- RbEuAs2O7 (P1): DFT (r2SCAN) (remark: the magnetic order is undecided) largest atomic moment 5.92 μB, magnetisation 0.35 T, lead of parallel spins over the best other order 0.0 meV per magnetic atom
- ScTc3C (Pm-3m): DFT-PBEsol formation energy -0.1 eV/atom
- Mg2P2Se6 (R-3): r2SCAN+rVV10 with independent particles and r2SCAN+rVV10's gap electronic permittivity by independent particles 6.90, spread of the onset of absorption between polarisations 0.15 eV
- LiLa2OsO6 (C2/m): hybrid DFT (HSE06) largest atomic moment 1.39 μB, magnetisation 0.00 T, lead of parallel spins over the best other order -38 meV per magnetic atom [lab value: LiLa2OsO6 (P21/c): ordered moment = 1.81 μB (for Os, at 3.5 K, by neutron diffraction, on a powder)]